{"formula": "Ru-Rh-Co-Al compound RuRhCoAl3", "sg": "P3m1", "xc": "r²SCAN+rVV10", "electronic density of states near the Fermi level (within about 0.2 eV) [states/eV per atom]": 0.218}
{"formula": "Mg-Zr-Pd-Zn compound MgZr2Pd2Zn2", "sg": "C2/m", "xc": "DFT-r2SCAN", "R(450 nm) [%]": 49, "R(550 nm) [%]": 55, "R(633 nm) [%]": 58, "R(650 nm) [%]": 58}
{"formula": "Cs2TlPaBr8", "sg": "P2/m", "xc": "r²SCAN+rVV10", "formation enthalpy [eV atom⁻¹]": -1.56}
{"formula": "Nb5C4N", "sg": "R-3m", "case": "under 5 GPa", "xc": "DFT-PBEsol", "theoretical bandgap [eV]": 0.00}
{"formula": "B1 LiH", "xc": "WC", "V/N [Å^3/atom]": 8.0, "experimental value": "volume 8.45 Å³/atom (diffraction)"}
{"formula": "Rb2Bi2(SeO3)3F2", "sg": "Cm", "case": "N on O's site, site 2a at 0.94 0 0.42", "xc": "r²SCAN with HSE06 band edges", "no-phonon line energy for electron trapping by the defect in charge state 0 [eV]": 3.04, "relaxation energy for electron capture in charge state 0 [eV]": 1.17, "mean energy of the phonons coupled to electron capture by a center of charge 0 [meV]": 48, "S (Huang–Rhys, lower bound) for e⁻ capture at q = 0": 24.5, "classical energy barrier to non-radiative electron capture by the defect in charge state 0 [eV]": 0.75, "peak photon energy emitted if electron capture by the 0 charge state is radiative [eV]": 1.87}
{"formula": "LaY2Ag3", "sg": "P4/mmm", "xc": "DFT-r2SCAN", "saturation magnetization [T]": 0.013, "Fermi-level spin polarization [%]": 5}
{"formula": "BeZn5S3Te3", "sg": "P3m1", "xc": "DFT-r2SCAN", "lowest q = 0 optical phonon frequency ν_opt (minus sign if imaginary) [1/cm]": 31.23, "average lattice thermal conductivity at room temperature [W/m-K]": 9.301, "phonon thermal conductivity perpendicular to the c-axis at room temperature [W/m-K]": 10.78, "mean κ_lat of the monoisotopic crystal at room temperature [W/m-K]": 9.659}
{"formula": "tetragonal silver indium sulfide (110) with a tetragonal InGaP2(100) [zincblende (110)] overlayer", "xc": "r²SCAN+rVV10 with dielectric-dependent hybrid r²SCAN band edges", "remark": "not checked against measurements", "hole barrier from InGaP2 into AgInS2 [eV]": 0.60, "electron barrier from AgInS2 into InGaP2 [eV]": 0.74}
{"formula": "Ti2Mn2Ir2GaAl", "sg": "P-4m2", "xc": "DFT-r2SCAN", "remark": "doubtful", "C13 [GPa]": 137.8, "C33 [GPa]": 172.8, "C44 [GPa]": 112.0, "highest spin magnetic moment among all atomic sites [μB]": 3.560, "orbital part of the moment on the most strongly magnetic element [μB]": 0.051, "Poisson's ratio (Voigt–Reuss–Hill average)": 0.352}
{"formula": "CaPd3Au2", "sg": "P6/mmm", "xc": "DFT-PBEsol", "formation enthalpy [eV atom⁻¹]": -0.43}
{"formula": "In2O(PO4)", "sg": "P-1", "case": "(001) surface, ending in O over In and, on the other side, ending in O over In and In", "xc": "DFT-r2SCAN", "mean surface excess energy per unit area [J/m^2]": 0.88, "occupied surface-state energy relative to the VBM [eV]": 0.30, "unoccupied surface-state position below the conduction band edge [eV]": 0.70, "mean tensile surface stress τ (in-plane average) [N/m]": 0.6}
{"formula": "SrPtAl2Ge", "sg": "I4mm", "xc": "DFT-r2SCAN", "ħω_p (intraband, unscreened) [eV]": 4.59, "lowest of the three principal unscreened plasma energies [eV]": 3.74, "ħω of the lowest plasmon [eV]": 14.33, "solar absorptance α_s (opaque) [%]": 48, "light transmittance τ_v of a 10 nm layer [%]": 20, "hyperbolic spectral bandwidth Δ(ħω) [eV]": 0.00}
{"formula": "Sc-Mg-Pt compound Sc2MgPt2", "sg": "Immm", "xc": "DFT-r2SCAN", "average Bader volume per Sc atom [Å3]": 11.6, "average Bader volume per Mg atom [Å3]": 6.4, "average Bader volume per Pt atom [Å3]": 32.3}
{"formula": "La4N2S3", "sg": "C2/m", "case": "n-type carriers", "xc": "r²SCAN + spin-orbit coupling", "thermopower at room temperature for a doping level of 1e+18 cm⁻³ [μV/K]": -558, "thermopower at room temperature for a doping level of 1e+19 cm⁻³ [μV/K]": -362, "thermopower at room temperature for a doping level of 1e+20 cm⁻³ [μV/K]": -176, "thermopower at room temperature for a doping level of 1e+21 cm⁻³ [μV/K]": -30}
{"formula": "AgCu6VMo5O24", "sg": "P1", "xc": "r²SCAN+U", "theoretical direct band gap [eV]": 0.96}